Q: What does HSE12 give for YAuSTe (R-3m)?
A: The theoretical Eg is 2.0 eV.

Task: estimate the DFT-LDA result for InZnY2 (P4/mmm, #123).
Answer: theoretical Eg 0.0 eV

Q: What does HSE give for ScSe3 (Cmcm)?
A: The theoretical Eg is 0.0 eV.

Q: What does v2-sregTM give for PdGaV6 (Pm-3, #200)?
A: The theoretical Eg is 0.0 eV.

Task: estimate the GW (G0W0@r2SCAN) result for Sr2NiPdS4 (C2/m) (on the lattice of Sr2NiPdSe4).
Answer: theoretical Eg 1.0 eV

Q: What does r²SCAN give for Ta3Cr3N (Fd-3m)?
A: The theoretical Eg is 0.0 eV.

Task: estimate the rev-vdW-DF2 result for Rh3NiAl6 (Amm2) (at 8 GPa).
Answer: theoretical Eg 0.0 eV

Q: What does HSE give for AlGaCu2Te2Se2 (C2, #5)?
A: The theoretical Eg is 1.5 eV.

Q: What does evGW0 give for Al4ScRbCTeSe5 (Cm, #8)?
A: The theoretical Eg is 2.8 eV.

Task: estimate the HSE result for lanthanum diselenide (LaSe2) (Immm, #71).
Answer: theoretical Eg 1.9 eV
In experiments on LaSe2 (P21/c), the band gap is 1.06 eV (film, optical transmission).

Task: estimate the PBE0 result for cobalt(II,III) oxide (Co3O4) (Fd-3m, #227).
Answer: theoretical Eg 4.2 eV

Task: estimate the HSE result for Pb2Hg2Rb3Cs (Pm, #6).
Answer: theoretical Eg 0.5 eV

Task: estimate the HSE result for chromium niobate (CrNbO4) (I-4m2, #119).
Answer: theoretical Eg 2.0 eV
Measurements on CrNbO4 (alloy, P42/mnm) find a band gap of 2.39 eV (UV-vis diffuse reflectance).

Q: What does r2SCAN+D3(BJ) give for C2H4S2 (Pna21, #33)?
A: The theoretical Eg is 2.2 eV.

Task: estimate the HISS result for Sn3As2P (C2/m).
Answer: theoretical Eg 0.8 eV

Q: What does evGW@r2SCAN give for Cd4Mg2Se2S3Te (Cm, #8)?
A: The theoretical Eg is 2.4 eV.